Calculated properties

Q: What does r2SCAN meta-GGA give for N8Na4Nb3Ta (R-3m)?
A: The cell volume per atom is 11.9 Å3/atom.

Task: estimate the r2SCAN meta-GGA result for AgAu4Ge (Amm2).
Answer: cell volume per atom 17.6 Å3/atom

Q: What does r2SCAN+rVV10 give for (N2H5)2(C2N8) (P-1)?
A: The cell volume per atom is 8.7 Å3/atom.

Task: estimate the vdW-DF3-opt1 result for In2Ir (Fddd) ((001) biaxial strain, ε = +3%).
Answer: cell volume per atom 20.5 Å3/atom

Task: estimate the r2SCAN meta-GGA result for Ga5Sb2As3 (Cm).
Answer: cell volume per atom 25.1 Å3/atom

Task: estimate the r2SCAN+U result for CrNaO5P (C2/c).
Answer: cell volume per atom 10.6 Å3/atom

Task: estimate the PET-OMat-S (machine-learned potential) result for Fe8Nb3Zn (P3m1) (remark: not the ground state).
Answer: cell volume per atom 12.8 Å3/atom

Task: estimate the r2SCAN meta-GGA result for Y3MnIn3Ge2 (P-62m).
Answer: cell volume per atom 22.4 Å3/atom

Q: What does DFT-LDA give for OSeZn2 (P3m1) (at 1 GPa)?
A: The cell volume per atom is 15.9 Å3/atom.

Q: What does SevenNet-l3i5 (machine-learned potential) give for As2HfMg (R-3m)?
A: The cell volume per atom is 20.6 Å3/atom.

Task: estimate the r2SCAN meta-GGA result for Hf3Lu4O12 (P-1).
Answer: cell volume per atom 12.6 Å3/atom

Task: estimate the r2SCAN meta-GGA result for F6PtRb (P-1).
Answer: cell volume per atom 15.7 Å3/atom

Q: What does r2SCAN+rVV10 give for RbNa2Au3As2 (R-3m)?
A: The cell volume per atom is 24.0 Å3/atom.

Task: estimate the r2SCAN meta-GGA result for Ir2RhTa (P4/mmm).
Answer: cell volume per atom 14.7 Å3/atom

Q: What does r2SCAN+rVV10 give for C8H5MnO3 (P21/c)?
A: The cell volume per atom is 10.9 Å3/atom.

Task: estimate the r2SCAN meta-GGA result for Mg4Ag11Be (Amm2).
Answer: cell volume per atom 17.0 Å3/atom

Task: estimate the r2SCAN meta-GGA result for AuIrO4 (P42/m).
Answer: cell volume per atom 15.2 Å3/atom

Task: estimate the DFT (PBEsol) result for HfLiN6NaZr3 (P3112).
Answer: cell volume per atom 11.8 Å3/atom

Q: What does PET-OMat-S (machine-learned potential) give for L10 iron platinum (+1% [100] uniaxial strain)?
A: The cell volume per atom is 14.1 Å3/atom.
Experimentally, unstrained FePt (P4/mmm) has a volume of 13.80 Å³/atom (diffraction).

Task: estimate the rev-vdW-DF2 result for Pd3SSe4Te (P3m1).
Answer: cell volume per atom 20.2 Å3/atom

Task: estimate the MACE-MPA-0 (machine-learned potential) result for Ag3Nb (Fm-3m).
Answer: cell volume per atom 18.3 Å3/atom

Q: What does r2SCAN+D3(BJ) give for C6H4ClNO (P21)?
A: The cell volume per atom is 11.5 Å3/atom.

Q: What does r2SCAN+rVV10 give for GeSiTe3 (P1)?
A: The cell volume per atom is 34.5 Å3/atom.

Q: What does optB88-vdW give for beta-silver iodide (P63mc)?
A: The cell volume per atom is 35.6 Å3/atom.
Experimentally, AgI (P63mc) has a volume of 34.03 Å³/atom (diffraction).

Q: What does PET-OMat-S (machine-learned potential) give for U2CoS5 (C2/c) (+4.5% biaxial strain in the (001) plane)?
A: The cell volume per atom is 19.8 Å3/atom.

Q: What does r2SCAN meta-GGA give for Ge6Se5Te (C2/m) (at 8 GPa)?
A: The cell volume per atom is 20.6 Å3/atom.

Task: estimate the HSE06 hybrid DFT result for chalcopyrite zinc tin nitride ((001) biaxial strain, ε = -0.5%).
Answer: cell volume per atom 13.4 Å3/atom

Q: What does r2SCAN+U+rVV10 give for Rb3NaNi2Cl9 (P-3m1)?
A: The cell volume per atom is 24.1 Å3/atom.

Q: What does r2SCAN meta-GGA give for ZrTi2Ni2Pd2As4 (Pm)?
A: The cell volume per atom is 16.2 Å3/atom.

Task: estimate the SevenNet-0 (machine-learned potential) result for BaHfAs2O8 (C2/m) (at 4 GPa).
Answer: cell volume per atom 15.1 Å3/atom

Task: estimate the r2SCAN meta-GGA result for Cu2Zn9Zr (P6/mmm).
Answer: cell volume per atom 14.3 Å3/atom

Q: What does r2SCAN meta-GGA give for Ba2K2NpO6 (C2/m)?
A: The cell volume per atom is 21.2 Å3/atom.